DFT results

r2SCAN predicts that Pd3LaS4 [Pm-3n, No. 223] has an E above hull of 0.0 meV per atom, a cohesive energy of the solid of 4.63 eV/atom, an electronic DOS g(E_F) of 0.44 per eV per atom, a γ_band of 8.32 mJ/(mol K²) and a ρ of 6.28 g/cm³.

r2SCAN gives V2Nb5 [I4/mmm, No. 139] an E above hull of 56 meV per atom, a cohesive energy of the solid of 5.90 eV/atom, an electronic DOS g(E_F) of 1.11 per eV per atom, a γ_band of 18.34 mJ/(mol K²) and a ρ of 7.91 g/cm³.

r2SCAN+rVV10 predicts that RhBa6Se2Br3 [C2/m, No. 12] has an E above hull of 18 meV per atom, a cohesive energy of the solid of 4.23 eV/atom, an electronic DOS g(E_F) of 0.63 per eV per atom, a γ_band of 17.9 mJ/(mol K²) and a ρ of 5.07 g/cm³.

As measured, Ta2Se (P4/nmm) has a Sommerfeld coefficient of 12.39 mJ/(mol K²) (from the low-temperature heat capacity, on a polycrystal). r2SCAN+rVV10 gives Ta2Se [P4/nmm, No. 129] an E above hull of 0.0 meV per atom, a cohesive energy of the solid of 7.00 eV/atom, an electronic DOS g(E_F) of 0.62 per eV per atom, a γ_band of 4.38 mJ/(mol K²), a ρ of 12.94 g/cm³ and a formation energy E_f calculated with spin–orbit coupling (SOC) of -0.540 eV/atom.

r2SCAN+rVV10 predicts that Bi2ScCa [R-3m, No. 166] has an E above hull of 71 meV per atom, a cohesive energy of the solid of 3.71 eV/atom, an electronic DOS g(E_F) of 0.44 per eV per atom, a γ_band of 4.16 mJ/(mol K²), a ρ of 6.96 g/cm³ and a formation energy E_f calculated with spin–orbit coupling (SOC) of -0.854 eV/atom.

As measured, Pd2Si (P-62m) has a Sommerfeld coefficient of 1.659 mJ/(mol K²) (low-temperature specific heat). As measured, Pd2Si (hexagonal) has a density of 9.462 g/cm³ (large cell with 96 formula units, X-ray density). r2SCAN gives Pd2Si [R-3m] an E above hull of 85 meV per atom, a cohesive energy of the solid of 4.89 eV/atom, an electronic DOS g(E_F) of 0.22 per eV per atom, a γ_band of 1.53 mJ/(mol K²) and a ρ of 9.00 g/cm³.

r2SCAN predicts that Ni2MgO4 [I4_1/amd, No. 141] has an E above hull of 29 meV per atom, a cohesive energy of the solid of 4.81 eV/atom, an electronic DOS g(E_F) of 0.03 per eV per atom, a γ_band of 0.49 mJ/(mol K²) and a ρ of 4.93 g/cm³.

r2SCAN predicts that PtNi2 [Cmcm, No. 63] has an E above hull of 60 meV per atom, a cohesive energy of the solid of 5.04 eV/atom, an electronic DOS g(E_F) of 1.16 per eV per atom, a γ_band of 8.22 mJ/(mol K²), a ρ of 14.01 g/cm³ and a formation energy E_f calculated with spin–orbit coupling (SOC) of -0.042 eV/atom.

r2SCAN gives Y2ZrIn3 [P4/mmm] an E above hull of 36 meV per atom, a cohesive energy of the solid of 4.04 eV/atom, an electronic DOS g(E_F) of 0.67 per eV per atom, a γ_band of 9.48 mJ/(mol K²) and a ρ of 6.89 g/cm³.

r2SCAN predicts that Pd15Mg4Sc [P4/mmm, No. 123] has an E above hull of 8 meV per atom, a cohesive energy of the solid of 4.16 eV/atom, an electronic DOS g(E_F) of 0.88 per eV per atom, a γ_band of 41.6 mJ/(mol K²) and a ρ of 9.43 g/cm³.

r2SCAN predicts that InNiBa [C2/m, No. 12] has an E above hull of 70 meV per atom, a cohesive energy of the solid of 3.35 eV/atom, an electronic DOS g(E_F) of 0.58 per eV per atom, a γ_band of 4.08 mJ/(mol K²) and a ρ of 6.14 g/cm³.

r2SCAN gives Ni2ThGe2 [I4/mmm, No. 139] an E above hull of 21 meV per atom, a cohesive energy of the solid of 5.32 eV/atom, an electronic DOS g(E_F) of 0.50 per eV per atom, a γ_band of 5.85 mJ/(mol K²), a ρ of 9.81 g/cm³ and a formation energy E_f calculated with spin–orbit coupling (SOC) of -0.718 eV/atom.

r2SCAN+rVV10 predicts that ZrAgBa2Te5 [Cmc2_1, No. 36] has an E above hull of 67 meV per atom, a cohesive energy of the solid of 4.16 eV/atom, an electronic DOS g(E_F) of 0.42 per eV per atom, a γ_band of 8.91 mJ/(mol K²), a ρ of 6.14 g/cm³ and a formation energy E_f calculated with spin–orbit coupling (SOC) of -1.258 eV/atom.

r2SCAN+rVV10 predicts that InCaSr2O [P4/mmm, No. 123] has an E above hull of 43 meV per atom, a cohesive energy of the solid of 3.85 eV/atom, an electronic DOS g(E_F) of 0.41 per eV per atom, a γ_band of 4.85 mJ/(mol K²) and a ρ of 4.40 g/cm³.

r2SCAN gives IrRu2YC [P4/mmm, No. 123] an E above hull of 92 meV per atom, a cohesive energy of the solid of 6.60 eV/atom, an electronic DOS g(E_F) of 0.33 per eV per atom, a γ_band of 3.90 mJ/(mol K²), a ρ of 11.54 g/cm³ and a formation energy E_f calculated with spin–orbit coupling (SOC) of -0.292 eV/atom.

r2SCAN predicts that Pt5Ni7 [C2/m, No. 12] has an E above hull of 47 meV per atom, a cohesive energy of the solid of 5.15 eV/atom, an electronic DOS g(E_F) of 0.83 per eV per atom, a γ_band of 23.5 mJ/(mol K²), a ρ of 14.91 g/cm³ and a formation energy E_f calculated with spin–orbit coupling (SOC) of -0.066 eV/atom.